DFT results

crystal, space group, system, theory, result, expt.
film of Fd-3m Si(110) on R-3m SrCN2(01-12), -, -, r2SCAN+rVV10, work of separation 1.15 J m⁻²; minimum atom–atom distance between film and substrate 1.96 Å; interface dipole (ID) 3.63 eV, -
B2 Ca2 Fe1 O6, P-1, -, r2SCAN+U, E_hull 27 meV/atom; volumetric mass density 3.61 g/cc, -
Mo1 Nb2 Ti6, P-3m1, -, DFT (r2SCAN), average spin moment per Mo atom including induced moments 0.55 μB, -
Cu3 Ni1 Pt2, C2/m, "(100) face, 3.9 Å slab", DFT (PBEsol), average DOS within approximately ±0.2 eV of the Fermi level 1.124 states/eV per atom, -
S1 Se1 Si1, Pbcm, Pbcm atomic arrangement with 67% mixed pairs, mTASK, "calculated direct gap Eg,dir 4.400 eV", -
C1 Hf3 N3 Zr1, P4/mmm, -, DFT (PBEsol), "elastic stiffness coefficient c33 596.1 GPa; elastic stiffness coefficient c44 145.7 GPa; VRH Poisson's ratio 0.229; speed of sound (longitudinal, polycrystalline) 6.496 km/s; polycrystalline transverse sound velocity 3.850 km/s; Debye temperature ΘD from the average sound velocity 558.6 K", -
Ca2 In1 O6 Sb1, C2/m, -, AFQMC, cohesive energy of the solid 4.960 eV/atom, -
rhodium(III) iodide, C2/m, -, r2SCAN+rVV10, E_vac − E_CBM (monolayer) 4.34 eV; geometric thickness of one layer (without vdW radii) 3.02 Å; layer strain upon isolation from the bulk 0.0 %; layer-to-layer distance in the crystal 6.51 Å; shortest distance between atoms in adjacent layers 4.06 Å, -
alpha-V2O5, Pmmn, on the r2SCAN+rVV10 structure, GLLB-SC, calculated Eg (direct) 3.51 eV, "smallest direct gap 2.3 eV (powder, diffuse reflectance)"
Al2 Ca1 Ni4 Y2, C2/m, -, DFT (r2SCAN), single-crystal elastic constant C46 11.7 GPa, -
film of R-3m RbNdSe2(10-11) on I-42d AgAlSe2(110), -, -, r2SCAN+rVV10, work of separation 0.55 J m⁻²; minimum atom–atom distance between film and substrate 2.38 Å; interface dipole (ID) -1.69 eV, -
K2YAcSe4, P2/m, -, r2SCAN+rVV10, average K Bader charge 0.80 e; average Y Bader charge 1.99 e; average Ac Bader charge 1.99 e; average Se Bader charge -1.40 e, -